Simulation summary

Ga3In3Al2N8 (P3m1, #156) by DFT (LDA) (remark: doubtful: it includes the strain energy of another functional's geometry) => E_f -0.68 eV atom⁻¹
BiIn2Sc5 (I4/mcm, #140) by DFT (r2SCAN) => mean Sc Bader volume 14.9 Å³, mean In Bader volume 35.8 Å³, mean Bi Bader volume 42.1 Å³
CdAgCs2F6 (I4/mmm, #139) by r2SCAN shifted to the HSE06 gap => computed excess of the optical onset over the energy gap 0.17 eV, E_onset (direct absorption, α = 10/μm) 2.74 eV, direct contribution to the absorption coefficient at 589 nm 0.00 per μm, limiting efficiency of a 0.5-micrometre-thick solar cell based on the direct absorption spectrum 10.1 %
BiTlKF6 (P3, #143) by derived from G0W0@HSE06 => ΔEg (G₀W₀ − HSE06) 1.93 eV
rock-salt potassium fluoride, -1.6% biaxial strain in the (111) plane by DFT (PBEsol) => lowest Γ-point phonon frequency excluding acoustic modes (imaginary reported as negative) 190.0 cm⁻¹
Al4CoNb2 (Cm, #8), no spin by r2SCAN+rVV10 (remark: doubtful: it includes the strain energy of another functional's geometry) => energy relative to the ferromagnetically initialized state 232.0 meV per Co atom
ZnTa2O6 (zinc tantalate) (Imm2, #44) by DFT (r2SCAN) => atomic volume 12.0 Å³ per atom [observed: ZnTa2O6 (Pbcn): volume = 11.32 Å³/atom (diffraction)]
NbTaLi2S4 (P-6m2, #187) by r2SCAN shifted to the HSE06 gap => computed excess of the optical onset over the energy gap 0.75 eV, E_onset (direct absorption, α = 10/μm) 2.04 eV, direct contribution to the absorption coefficient at 589 nm 16 per μm, limiting efficiency of a 0.5-micrometre-thick solar cell based on the direct absorption spectrum 13.2 %
VMnB2 (Amm2) by DFT (r2SCAN) => K0 230 GPa
GaCo3Nb2 (P63/mmc, #194) by DFT (r2SCAN) => maximum local magnetic moment 1.90 μB, net magnetization 0.91 T, Fermi-level spin polarization magnitude 10 %, magnetic energy difference ΔE = E_other − EFM (lowest-energy other order) 36 meV per magnetic atom
D03 Ta3W (Fm-3m), dilute Se solute by DFT (r2SCAN) (remark: it replaces Ta) => heat of solution ΔH_sol at the solubility limit 1.82 eV, ΔV on adding the solute -1.4 Å³ per solute atom, maximum binding energy between the solute and a neighbouring vacancy 0.66 eV
ordered Sn0.75Ge0.25O2 (Immm, #71), neutral vacant tin site, site 2a at 0 0 0, Sn-rich by DFT (r2SCAN) => formation enthalpy 11.60 eV
Au3Co2Zr3 (P-62m, #189) by DFT (r2SCAN) => net magnetization 0.00 μB per atom
ZnPt6Sc (P4/mmm, #123) by DFT (PBEsol) (remark: without LO-TO splitting) => highest Γ-point phonon frequency 260 cm⁻¹
SnLi2S3 (C2/c, #15) by r2SCAN+SOC => intrinsic carrier concentration at 900 K 6.5e+15 per cm³
Fe4DySi2 (P42/mnm, #136), (100)-oriented surface, 7.0 Å film by DFT (PBEsol) => E_surf 2.43 J/m2